Simulation summary

When Cr<sub>3</sub>Fe<sub>2</sub>Cu<sub>5</sub>O<sub>10</sub> (C2/m) is calculated with DFT-HSE06, the largest atomic moment is 4.04 μB, the magnetisation is 0.00 T and the lead of parallel spins over the best other order is -16 meV per magnetic atom.
We ran DFT-r2SCAN on hexagonal close-packed Zr and found that its resistivity from phonons at 300 K (in the basal plane) is 44.48 μΩ cm, its resistivity from phonons at 300 K (along c) is 37.89 μΩ cm, its electron-phonon coupling constant λ is 0.529 and its electrons' mean free path at 300 K is 3.935 nm. When it is measured, the resistivity is 41 μΩ cm (α, hcp, 298 K), the resistivity is 42.4 μΩ cm (hexagonal, 293 K) and the electron–phonon coupling constant is 0.41 (hcp).
When the (100) surface of Ga3As2Sb (Imm2) (6.2 Å film) is calculated with PBE0@PBE, the calculated smallest direct gap is 1.902 eV.
We ran SCAN on Li3Au (Fm-3m) (-1.5% uniaxial strain along [001]) and found that its calculated band gap is 0.00 eV.
When EuLaLiTe<sub>3</sub> (Cmcm) is calculated with DFT-PBE, the largest atomic moment is 6.88 μB, the magnetisation is 0.42 T and the lead of parallel spins over the best other order is 0.0 meV per magnetic atom.
We ran DFT-PBE on B2 ZrRu (Pm-3m) and found that its density of states within about 0.2 eV of the Fermi level is 0.315 states/eV per atom, its mean Fermi velocity is 6.584 10⁵ m/s, its Drude plasma energy (mean over directions) is 4.689 eV and its resistivity times mean free path, ρλ (mean over directions) is 17.10 10⁻¹⁶ Ω m².
We ran PET-OMat-S (machine-learned potential) on α-LiAlO2 (R-3m) (-4.5% uniaxial strain along [0001], other dimensions held) and found that its energy relative to the unstrained cell is 13.85 meV/atom and its uniaxial stress, positive in tension is -12.66 GPa.
We ran DFT-r2SCAN on Li2IrGa (R-3m) and found that its volume is 13.3 Å³ per atom. Experiment gives Li2IrGa (Fm-3m) a volume of 13.77 Å³/atom (diffraction).